First-principles data

When GeTiZr (I4/mmm, #139) is calculated with MACE-MPA-0 (machine-learned potential), the elastic stiffness c44 is 58.82 GPa and the VRH Poisson's ratio is 0.291.
We ran PET-OMat-S (machine-learned potential) on Se₄SnZn₂ (I4̄2m, #121) and found that its elastic stiffness c44 is 25.54 GPa, its VRH Poisson's ratio is 0.246, its longitudinal sound speed in the polycrystalline material is 3.275 km/s, its transverse elastic wave velocity in the polycrystal is 1.901 km/s and its Debye temperature (elastic) is 209.8 K.
When O₂SrZn (R3̄m, #166) is calculated with SevenNet-l3i5 (machine-learned potential), the elastic stiffness c44 is 4.61 GPa and the VRH Poisson's ratio is 0.387.
When B₃P₂Sb (P3m1, #156) is calculated with r2SCAN meta-GGA, the elastic stiffness c44 is 116.3 GPa, the VRH Poisson's ratio is 0.153, the empirical-model Hv is 19.04 GPa, the longitudinal sound speed in the polycrystalline material is 8.413 km/s, the transverse elastic wave velocity in the polycrystal is 5.386 km/s and the Debye temperature (elastic) is 735.1 K.
When L12 ZrIr3 (Pm-3m) is calculated with DFT (PBEsol), the elastic stiffness c44 is 219.9 GPa, the VRH Poisson's ratio is 0.265, the longitudinal sound speed in the polycrystalline material is 5.340 km/s, the transverse elastic wave velocity in the polycrystal is 3.021 km/s and the Debye temperature (elastic) is 403.8 K.
We ran PET-OMat-S (machine-learned potential) on KP₂RbZn₂ (P3̄m1, #164) and found that its elastic stiffness c44 is 14.16 GPa, its VRH Poisson's ratio is 0.225, its longitudinal sound speed in the polycrystalline material is 4.497 km/s, its transverse elastic wave velocity in the polycrystal is 2.679 km/s and its Debye temperature (elastic) is 298.0 K.
When HfIrSi (Pnma) is measured, the Debye temperature is 325 K (polycrystal, calorimetric, T³ term of the normal-state heat capacity below 5 K). We ran MACE-MPA-0 (machine-learned potential) on HfIrSi (P6̄2m, #189) and found that its elastic stiffness c44 is 117.5 GPa, its VRH Poisson's ratio is 0.303, its longitudinal sound speed in the polycrystalline material is 5.139 km/s, its transverse elastic wave velocity in the polycrystal is 2.730 km/s and its Debye temperature (elastic) is 361.8 K.
We ran PET-OMat-S (machine-learned potential) on Mg₂S₂Te₃Zn₃ (R3m, #160) and found that its elastic stiffness c44 is 4.66 GPa, its VRH Poisson's ratio is 0.374, its longitudinal sound speed in the polycrystalline material is 3.760 km/s, its transverse elastic wave velocity in the polycrystal is 1.688 km/s and its Debye temperature (elastic) is 188.4 K.